RuSi₄P₄ (space group P1), Pb at the Si position (site 2 of 4), substitution level 1/16 by DSH+SOC => calculated widest gap in the density of states around EF 2.041 eV, calculated occupied-unoccupied gap 2.041 eV [experiment: undoped RuSi4P4 (P1): band gap = 1.9 eV (powder, diffuse reflectance)]
Na2BiInCl6 (space group R3) by r²SCAN+rVV10 => Vzz at the Bi nucleus -2.40 ×10²¹ V/m², bismuth electric field gradient (EFG) asymmetry parameter 0.00, magnitude of the Bi quadrupole coupling constant 24.5 MHz, highest pure quadrupole resonance frequency of bismuth 4.08 MHz, Vzz at the In nucleus 1.52 ×10²¹ V/m², indium electric field gradient (EFG) asymmetry parameter 0.00
Tm6BiO12 (space group R-3) by r2SCAN => V/N 13.2 Å³ per atom
AlB2-type TiB2 (space group P6/mmm), -1.2% biaxial strain in the (10-10) plane by r2SCAN => c-axis length 3.183 Å, D_calc 4.616 g/cm³, nearest-neighbor distance averaged over all atoms 1.939 Å, shortest B nearest-neighbour distance 1.733 Å, distance from boron to the furthest atom in its first coordination sphere 1.750 Å, strain perpendicular to the (10-10) plane 0.302 % [experiment: unstrained TiB2 (P6/mmm): a = 3.025, c = 3.226 Å (X-ray powder diffraction); unstrained TiB2 (hexagonal, hP3, P6/mmm): density = 4.5 g/cm³]